DFT results

Crystal & Symmetry & Case & Functional & Remark & Result & lab value \\
\hline
Hf₂Sb & I4/mmm, #139 & - & DFT (r2SCAN) & - & cell volume per atom 22 Å^3/atom & - \\
Pd₂Si₃ & P6₃/mmc, #194 & - & DFT (r2SCAN) & - & interband imaginary permittivity ε″ at 3 eV 15; interband imaginary permittivity ε″ at 5 eV 6.5 & - \\
Ba₂In₂Ge₂As & C2/m, #12 & - & DFT (r2SCAN) & - & DOS at the Fermi level 0.25 per eV per atom & - \\
RuGaCl6 & R-3 & +3% biaxial strain in the (0001) plane, other dimensions held & DFT (r2SCAN) & - & calculated bandgap 0.3 eV & - \\
Zr4N & Cmce & - & r²SCAN+rVV10 & - & cell volume per atom 19 Å^3/atom & - \\
Fm-3m NaF(100) on P63/mmc MoS2(0001) & - & - & r²SCAN+rVV10 & - & W_sep 0.254 J m-2; minimum atom–atom distance between film and substrate 3.12 Å; potential step due to the interface dipole -0.121 eV & - \\
In3B4P4As3 & R3m & - & PET-MAD-S 1.6 (machine-learned potential) & - & lowest zone-center optical phonon frequency (negative if imaginary) -30.99 cm⁻¹ & - \\
Cs₂K₃CuAs₂ & P6₃/mmc, #194 & - & r²SCAN+rVV10 & - & main component Vzz of the EFG tensor at Cs -3.16 ×10²¹ V/m²; Cs quadrupolar asymmetry parameter ηQ 0.00; modulus of the cesium nuclear quadrupole coupling e²Qq/h 0.262 MHz; maximum cesium nuclear quadrupole resonance (NQR) frequency 0.056 MHz; main component Vzz of the EFG tensor at Cu -8.62 ×10²¹ V/m²; Cu quadrupolar asymmetry parameter ηQ 0.00 & - \\
Ca2Pd2Al & Fdd2 & - & DFT (r2SCAN) & - & main component Vzz of the EFG tensor at Ca -2.77 ×10²¹ V/m²; Ca quadrupolar asymmetry parameter ηQ 0.85; modulus of the calcium nuclear quadrupole coupling e²Qq/h 2.73 MHz; maximum calcium nuclear quadrupole resonance (NQR) frequency 0.540 MHz; main component Vzz of the EFG tensor at Pd -10.9 ×10²¹ V/m²; Pd quadrupolar asymmetry parameter ηQ 0.46 & - \\
Sr₃RuS₆ & R-3c, #167 & - & PBEsol+DMFT & - & calculated bandgap 0.0 eV & - \\
BiVO₄ & Pbcn, #60 & Cl atom occupying an O lattice site, site 8d at 0.15 0.31 0.04 & r²SCAN with HSE06 band edges & further charges may be stable & (1+/0) defect level above the top of the valence band 2.56 eV; (1+/0) defect level below the bottom of the conduction band 1.17 eV & - \\
amorphous silicon aluminum boron oxynitride (Al/(Si+Al+B) = 0.37, B/(Si+Al+B) = 0.12, N/(N+O) = 0.2) & - & - & DFT (r2SCAN) & a learned potential made the glass & static dielectric constant 6.250 & - \\
RbLi₂Sb & R-3m, #166 & - & HSE12 & - & lowest zone-center optical phonon frequency (negative if imaginary) 41.45 cm⁻¹ & - \\
Tb₂Si₂O₇(010) surface & P-1, #2 & top layer O (out of 3 O), then O, 2 O (out of 3 O) and Si, from the bulk band edges & DFT (r2SCAN) & 4f levels left out & surface electron affinity (EA) 2.2 eV & - \\
Sr₂Au₄In₃ & Cmce, #64 & - & DFT (r2SCAN) & - & interband imaginary permittivity ε″ at 0.5 eV 131; interband imaginary permittivity ε″ at 0.75 eV 86; interband imaginary permittivity ε″ at 1 eV 49; interband imaginary permittivity ε″ at 1.25 eV 39; interband imaginary permittivity ε″ at 1.5 eV 29; interband imaginary permittivity ε″ at 2 eV 15 & - \\
Nd₃Au₃Bi₄(100) surface & I-43d, #220 & top layer half a plane of Nd₂Au₂, then 2 Bi & r²SCAN+rVV10 & - & work function 4.1 eV & - \\
Sr₃Au₂Zn₂Sb₄ & P-3m1, #164 & - & r²SCAN+rVV10 & - & real part of the dielectric function at 633 nm 25; imaginary part of the dielectric constant at a wavelength of 633 nm 11 & - \\
Zn₃Al₃Si₂TaO₁₄ & P321, #150 & - & DFT (r2SCAN) & doubtful & directionally averaged hole effective mass (harmonic mean) 5.686 m_0 & - \\
ScRhCuAu & Pmmm, #47 & - & DFT (r2SCAN) & - & main component Vzz of the EFG tensor at Sc -1.28 ×10²¹ V/m²; Sc quadrupolar asymmetry parameter ηQ 0.58; modulus of the scandium nuclear quadrupole coupling e²Qq/h 6.82 MHz; maximum scandium nuclear quadrupole resonance (NQR) frequency 1.41 MHz; main component Vzz of the EFG tensor at Rh -9.76 ×10²¹ V/m²; Rh quadrupolar asymmetry parameter ηQ 0.44 & - \\
RbSb₂ & C2/m, #12 & - & r²SCAN+rVV10 & - & energy above the convex hull 0.0 meV per atom; cohesive energy of the solid 2.54 eV/atom; D_calc 4.55 g cm⁻³; heat of formation with spin-orbit effects included -0.402 eV/atom & - \\
SrHfWO₆ & P-31c, #163 & at 300 K & DFT (r2SCAN) & - & grain-interior phonon thermal conductivity parallel to a at 100 nm grain size 3.2 W/mK; b-axis lattice thermal conductivity of a single 100 nm grain 3.2 W/mK; κL along c in a single 100 nm grain 1.8 W/mK & - \\
CoPdAgIn & Pmmm & - & DFT (LDA) & doubtful: it relaxed to a cell whose proportions differ from the given one's by over 8% & average DOS within approximately ±0.2 eV of the Fermi level 0.926 states/eV per atom; average electron speed at the Fermi level 2.198 10⁵ m/s; degree of spin polarisation around EF -71.34 %; largest local magnetic moment (spin contribution) 0.920 μB & - \\
Ca₃GeO & Pnma, #62 & - & DFT (r2SCAN) & - & calculated lowest direct bandgap 0.43 eV & Ca3GeO (Imma): optical gap = 0.8 eV (from a Tauc plot for a direct gap, at room temperature, by diffuse reflectance, on a pressed powder) \\
Nb₆MnIn & Pm-3, #200 & - & DFT (r2SCAN) & - & interband imaginary permittivity ε″ at 3 eV 15; interband imaginary permittivity ε″ at 5 eV 10 & - \\